When CsAgZrSe<sub>3</sub> (Cmcm) is calculated with r2SCAN, the density is 5.53 g/cm³ and the cohesive energy per atom is 4.06 eV atom⁻¹. We ran HSE06 on Ba2AuN (P63/mmc) and found that its calculated minimum direct band gap is 1.21 eV. When CoFeF<sub>6</sub> (P2<sub>1</sub>/c) is calculated with r²SCAN linear response, Monte Carlo, the Néel temperature from linear-response theory is 446 K. When CaRh<sub>2</sub>Ge<sub>2</sub> (I4/mmm) is calculated with PET-OMAD-S (machine-learned potential), the bulk modulus B<sub>0</sub> is 109 GPa. When YAl<sub>3</sub>N<sub>4</sub> (Pm-3m) is calculated with PBE, the ΔH<sub>f</sub> is -1.10 eV atom⁻¹. We ran PBE on HoRhO<sub>3</sub> (Pnma) (remark: 4f levels left out) and found that its calculated minimum direct band gap is 0.89 eV. When NbS2 (phase not stated) is measured, the cohesive energy is 5.68 eV per atom. When NbS2 (rhombohedral, R3m) is measured, the density is 4.4 g/cm³ (298 K). When NbS2 (P-6m2) is calculated with r²SCAN+rVV10, the density is 4.06 g/cm³, the energy relative to competing phases is 28 meV/atom, the cohesive energy per atom is 5.51 eV atom⁻¹ and the density of states at the Fermi level is 0.47 per eV per atom. We ran r2SCAN on ScIr<sub>2</sub>BeB (I4mm) and found that its total magnetic moment per atom is 0.00 μB per atom. We ran DD-r²SCANH with spin-orbit coupling on double perovskite LiSr<sub>2</sub>ReO<sub>6</sub> (Fm-3m) and found that its DD-r2SCANH minimum direct gap minus fundamental gap is 0.09 eV. Experimentally, CdIn2Se4 (P-42m) has a smallest direct gap of 1.72 eV (photocurrent spectral response in a photoelectrochemical cell). When spinel CdIn<sub>2</sub>Se<sub>4</sub> (Fd-3m) is calculated with G0W0 from r²SCAN, the smallest direct quasiparticle gap from G0W0 on top of r2SCAN is 1.40 eV and the lowest direct bandgap relative to the fundamental bandgap (one-shot GW from r2SCAN) is 0.14 eV. When TiBH (R-3m) is calculated with r2SCAN, the atomic volume is 7.8 A^3/atom. When B2 PdCu (Pm-3m) is calculated with PBEsol, the mean carrier speed at the Fermi energy is 3.714 10⁵ m/s, the direction-averaged Drude plasma frequency is 5.999 eV and the mean ρ<sub>0</sub> × λ over crystal directions is 8.578 10⁻¹⁶ Ω m². We ran r2SCAN on La<sub>2</sub>AgIn (Fm-3m) (remark: the magnetic order is undecided) and found that its total magnetic moment per atom is 0.08 μB per atom. We ran r²SCAN+U on MnFeF<sub>6</sub> (C2/c) and found that its largest atom-resolved magnetic moment is 4.07 Bohr magnetons and its saturation magnetic polarisation J<sub>s</sub> is 0.00 T. We ran HSE06 on Na<sub>4</sub>CuF<sub>6</sub> (P-1) and found that its atomic volume is 13.5 A^3/atom. When Ba3LuSb2O9 (C2/m) is calculated with r2SCAN, the calculated band gap is 2.07 eV. When Nb5Si2B (Fmmm) is calculated with PBE, the density is 7.21 g/cm³, the energy relative to competing phases is 27 meV/atom, the cohesive energy per atom is 6.94 eV atom⁻¹ and the density of states at the Fermi level is 0.24 per eV per atom. When Sr<sub>3</sub>OI<sub>3</sub>Br (P-1) is calculated with G0W0 with spin-orbit coupling, the calculated band gap is 5.41 eV. We ran r2SCAN on Li<sub>4</sub>TeO<sub>4</sub> (C2/m) and found that its ΔH<sub>f</sub> is -1.63 eV atom⁻¹. We ran PBEsol on TiNbSi (P3m1) and found that its elastic stiffness coefficient c<sub>44</sub> is 49.76 GPa, its direction-averaged Drude plasma frequency is 4.519 eV, its Drude plasma frequency for light polarized in the basal plane is 4.524 eV, its free-carrier plasma energy in the c direction is 4.510 eV, its mean ρ<sub>0</sub> × λ over crystal directions is 10.44 10⁻¹⁶ Ω m² and its ρλ figure of merit for basal-plane transport is 10.16 10⁻¹⁶ Ω m². When RbN<sub>3</sub> (P4/mmm) is calculated with PBEsol, the lowest zone-center optical phonon frequency (negative if imaginary) is 97.15 cm-1, the orientationally averaged electronic relative permittivity ε<sub>r</sub>,∞ is 2.538, the long-wavelength index of refraction (isotropic average) is 1.593 and the extraordinary minus ordinary refractive index is 0.412. Experiment gives BaY2NiO5 (Immm) a band gap of 2.3 eV (photoemission and inverse photoemission). We ran r²SCAN+U on BaY<sub>2</sub>NiO<sub>5</sub> (Immm) and found that its calculated minimum direct band gap is 3.14 eV. We ran r²SCAN+rVV10, averaged at 300 K on orthorhombic Sb<sub>2</sub>Se<sub>3</sub> (Pnma) and found that its average hole effective mass is 0.91 m₀. We ran r2SCAN on Zr<sub>4</sub>CN<sub>3</sub> (Pm-3m) and found that its density of states N(E) averaged over approximately E<sub>F</sub> ± 0.2 eV is 0.286 states/eV per atom. We ran LDA on ordered Ti<sub>0.5</sub>Zr<sub>0.5</sub>C (I4<sub>1</sub>/amd) (in the HfZrC<sub>2</sub> lattice) and found that its calculated band gap is 0.00 eV. We ran r²SCAN+rVV10 on Pd<sub>2</sub>HgSb<sub>2</sub> (P3m1) (non-spin-polarized) and found that its density is 10.17 g/cm³, its cohesive energy per atom is 3.33 eV atom⁻¹ and its density of states at the Fermi level is 0.425 per eV per atom. Experiment gives unstrained Al (Fm-3m) a volume of 16.60 Å³/atom (diffraction). We ran r2SCAN on fcc Al (+2% [001] uniaxial strain) and found that its atomic volume is 16.0 A^3/atom. We ran r2SCAN on NaCuFe<sub>2</sub>Se<sub>3</sub>S (Cm) and found that its atomic volume is 24.0 A^3/atom. We ran r2SCAN on CeMn2Si2 (I4/mmm, tetragonal) (remark: the magnetic order is undecided) and found that its total magnetic moment per atom is 0.21 μB per atom. When hcp Cd (P6<sub>3</sub>/mmc) ((10-10) in-plane biaxial strain of +1.5%, no out-of-plane cell relaxation) is calculated with PBEsol, the mean NN distance is 2.977 Å, the d<sub>min</sub>(Cd–first shell) is 2.977 Å and the maximum distance from Cd to its first-shell neighbors is 3.280 Å. We ran HSE06 on Li<sub>2</sub>TiO<sub>3</sub> (C2/m) and found that its total magnetic moment per atom is 0.00 μB per atom. When Cs2KOsO6 (Fmm2) is calculated with HSE06, the total magnetic moment per atom is 0.10 μB per atom.